Calculated properties

Formula, Symmetry, Case, Functional, Volume [Å³/atom], experiment
Pt₄Ag₃Sn, No. 139, -, r2SCAN, 16.5, -
Ga₄Al₂N₄SbP, No. 8, +1.5% biaxial strain in the (100) plane, PBEsol, 14.8, -
beta-UO3, P21, -, revTPSS, 15.5, UO3 (Pm-3m): volume 18.06 Å³/atom (diffraction)
InAl₃Sb₂As₂, No. 156, -, r2SCAN, 27.4, -
WC-type ruthenium monoboride, -, -, AM05, 9.8, -
Ca₃LaTl₄, No. 166, -, r2SCAN, 29.6, -
Tl₄BiF₇, No. 12, -, r2SCAN+rVV10, 20.4, -
La₄Au₂O, No. 64, -, r2SCAN, 27.2, -
VN3S2Br2, P-1, -, r2SCAN+rVV10, 20.4, -
Sc₄GaN₅, No. 71, -, HSE06, 10.9, -
NbW3, P42/mmc, -, HSEsol+SOC, 16.2, -
AlNi2Cu5, C2/m, at 15 GPa, PBEsol, 10.5, -
C₁₃H₁₈O₃, No. 4, -, r2SCAN+rVV10, 8.1, -
Cs3PbCd2Br9, P-3m1, -, r2SCAN+rVV10, 35.4, -
La2PtAl, Amm2, -, r2SCAN, 27.2, -
Sc₂AuS, No. 63, -, PBEsol, 18.6, -